Simulation summary

crystal & space group & case & functional & remark & result & observed \\
\hline
Mg2Pd3In & R-3m & - & DFT (PBEsol) & - & lowest optical-branch frequency at the BZ center (negative for an imaginary mode) -35.63 cm^-1 & - \\
AlBaGe$_{3}$ & Fmm2, orthorhombic & - & r2SCAN meta-GGA & - & worst-axis resistivity scaling figure of merit ρ$_{0}$ × λ 102 ×10⁻¹⁶ Ω m² & - \\
CuPtFeCr & P$\bar{1}$, triclinic & - & r2SCAN meta-GGA & - & heat of formation -0.11 eV per atom & - \\
ZnFe$_{14}$Cr & Cmmm, orthorhombic & - & r2SCAN with spin–orbit coupling & - & orbital magnetic moment of chromium with spins along c -0.022 μ_B & - \\
CdS & P63mc & interstitial H, in the growth that favours it most & r2SCAN+rVV10 with HSE06 band edges & - & formation energy at the VBM for charge state +1 0.18 eV; formation energy at the VBM for charge state -1 4.07 eV & - \\
Rh$_{4}$Zr$_{3}$Si$_{4}$ & Immm, orthorhombic & - & r2SCAN meta-GGA & - & absorption cross section per particle volume (C$_{abs}$/V) for a small sphere immersed in water, 400 to 700 nm 13 μm²/μm³; absorption cross section per particle volume (C$_{abs}$/V) for a small sphere immersed in water, 700 to 1350 nm 4.7 μm²/μm³ & - \\
ZnBa$_{2}$Sb$_{2}$ & Cmc2$_{1}$, orthorhombic & - & r2SCAN+rVV10 & - & mass-specific isochoric heat capacity at 298 K 0.210 J/(g K) & - \\
boron disulfide & P2$_{1}$/c, monoclinic & - & r2SCAN+rVV10 & - & B 2p electron count per atom (filled states) 2.3; S 3p electron count per atom (filled states) 4.2; occupied S 3p band centre relative to the VBM -3.38 eV & - \\
CaMgSnF6 & P312 & - & r2SCAN meta-GGA & - & distance between the nearest magnesium and fluorine atoms 2.00 Å; distance between the nearest calcium and fluorine atoms 2.24 Å; distance between the nearest tin and fluorine atoms 2.43 Å & - \\
Pa$_{2}$MnZnO$_{8}$ & C2, monoclinic & - & r2SCAN meta-GGA & - & Zn 3d electron count per atom (filled states) 9.9; occupied Zn 3d band centre relative to the VBM -4.32 eV; Mn 3d electron count per atom (filled states) 4.8; occupied Mn 3d band centre relative to the VBM -3.07 eV; Pa 6d electron count per atom (filled states) 1.5; occupied Pa 6d band centre relative to the VBM -3.63 eV & - \\
SrGe$_{4}$O$_{9}$ & P321, trigonal & - & r2SCAN meta-GGA & - & volume per atom 12.7 Å^3/atom & volume 12.60 Å³/atom (293 K, diffraction) \\
InLaS$_{2}$ & P6$_{3}$/mmc, hexagonal & - & r2SCAN+rVV10 & - & ΔE(VB1–VB2) 1.03 eV & - \\
Am$_{2}$O$_{5}$C & Cmcm, orthorhombic & - & r2SCAN meta-GGA & - & Am 6d electron count per atom (filled states) 1.1; occupied Am 6d band centre relative to the VBM -4.72 eV; Am 5f electron count per atom (filled states) 6.2; occupied Am 5f band centre relative to the VBM -0.81 eV; C 2p electron count per atom (filled states) 1.4; occupied C 2p band centre relative to the VBM -8.55 eV & - \\
C$_{13}$H$_{9}$BrO & P$\bar{1}$, triclinic & - & r2SCAN+rVV10 & - & heat of formation -0.04 eV per atom & - \\
Hf$_2$TiGa & P4/mmm, #123 & - & r2SCAN meta-GGA & - & Bader partial charge averaged over Hf sites 0.42 e; Bader partial charge averaged over Ti sites 0.64 e; Bader partial charge averaged over Ga sites -1.48 e & - \\
ordered Sc$_{1.5}$In$_{0.5}$N & P6$_{3}$/mmc, hexagonal & - & r2SCAN meta-GGA & - & Sc 3d electron count per atom (filled states) 1.6; Sc 3d-band center vs. E$_{F}$ (occupied states) -2.91 eV; In 5s electron count per atom (filled states) 1.2; In 5s-band center vs. E$_{F}$ (occupied states) -5.22 eV; In 5p electron count per atom (filled states) 2.3; In 5p-band center vs. E$_{F}$ (occupied states) -2.32 eV & - \\
InAuCuSc & F$\bar{4}$3m, cubic & - & r2SCAN meta-GGA & - & plasma frequency ω$_{p}$ 5.14 eV; root-mean-square Fermi velocity 6.85 ×10⁵ m/s; ρ$_{0}$ × λ 13.4 ×10⁻¹⁶ Ω m² & - \\
NiPb$_{15}$S$_{32}$ & I4, tetragonal & - & HSEsol & - & heat of formation -0.34 eV per atom & - \\
AlZnNi$_{2}$ & P4/mmm, tetragonal & - & r2SCAN meta-GGA & metallic, and in good metals electrons carry most of the heat & electron thermal conductivity k$_{e}$ at room temperature (WF law) 93 W m⁻¹ K⁻¹; B/G ratio 3.10; longitudinal speed of sound 5.75 km/s; transverse acoustic velocity 2.73 km/s; Debye-averaged speed of sound 3.07 km/s; Θ$_{D}$ 403 K; minimum lattice contribution to the thermal conductivity 1.2 W m⁻¹ K⁻¹ & - \\
Bi$_{2}$Y$_{2}$O$_{7}$ & Fd$\bar{3}$m, cubic & - & r2SCAN meta-GGA & - & local magnetic moment on Bi 0.05 μ_B & - \\
In7GeIrO8 & F-43m & - & HSE06 hybrid DFT & - & computed bandgap energy 1.38 eV & - \\
SbTe$_{5}$ & P2/m, monoclinic & +2% biaxial strain in the (001) plane & r2SCAN meta-GGA & - & length of lattice vector a 5.959 Å; unit-cell parameter b 4.366 Å; c lattice constant 7.811 Å; density 6.223 g/cc; average nearest-neighbor distance 2.988 Å; shortest Sb–neighbor distance in the first coordination shell 3.086 Å & - \\
Al$_{2}$In$_{4}$PAs$_{5}$ & P3m1, trigonal & - & r2SCAN+D3(BJ) & - & computed bandgap energy 0.81 eV & - \\
V$_{4}$ThO$_{12}$ & Pbcn, orthorhombic & - & HSE06 hybrid DFT & - & computed lowest direct bandgap 4.22 eV & - \\